First-principles data

12R-Ba4ZrRu3O12; r2SCAN+SOC; magneto-crystalline anisotropy energy density K_MCA: -6.02 MJ/m³; anisotropy energy E_ani: -5.3 meV per magnetic atom
Co2As in P-62m, #189; r2SCAN+SOC; magneto-crystalline anisotropy energy density K_MCA: -0.51 MJ/m³; anisotropy energy E_ani: -0.092 meV per magnetic atom; spin magnetization: 0.36 T
CrSbSe3 in P2_1/m, #11; r2SCAN+SOC; magneto-crystalline anisotropy energy density K_MCA: 0.092 MJ/m³; anisotropy energy E_ani: 0.069 meV per magnetic atom; μ₀H_K: 0.80 T; magnetic hardness parameter κ: 1.18; upper bound on (BH)_max: 17 kJ/m³; spin magnetization: 0.29 T; vs measured: CrSbSe3 (Pnma): net moment 0.6 μB/atom (at 1.8 K, by magnetometry, on a polycrystal)
Fe5Ni6Cu in Cmmm, #65; r2SCAN+SOC; magneto-crystalline anisotropy energy density K_MCA: 0.076 MJ/m³; anisotropy energy E_ani: 0.0058 meV per magnetic atom; μ₀H_K: 0.12 T; magnetic hardness parameter κ: 0.19; upper bound on (BH)_max: 141 kJ/m³; spin magnetization: 1.65 T
CoIr5 in P-62m, #189; r2SCAN+SOC; magneto-crystalline anisotropy energy density K_MCA: 3.09 MJ/m³; anisotropy energy E_ani: 1.6 meV per magnetic atom
Co2Rh3Ir3 in Immm, #71; r2SCAN+SOC; magneto-crystalline anisotropy energy density K_MCA: 1.71 MJ/m³; anisotropy energy E_ani: 0.57 meV per magnetic atom; μ₀H_K: 8.7 T; magnetic hardness parameter κ: 2.95; upper bound on (BH)_max: 49 kJ/m³; spin magnetization: 0.50 T
Sr3MnTi2O9 in P-3m1; r2SCAN+SOC; magneto-crystalline anisotropy energy density K_MCA: 0.0012 MJ/m³; anisotropy energy E_ani: 0.0013 meV per magnetic atom
TaCoIrZn in F-43m, #216; r2SCAN+SOC; magneto-crystalline anisotropy energy density K_MCA: -3.70 MJ/m³; anisotropy energy E_ani: -1.3 meV per magnetic atom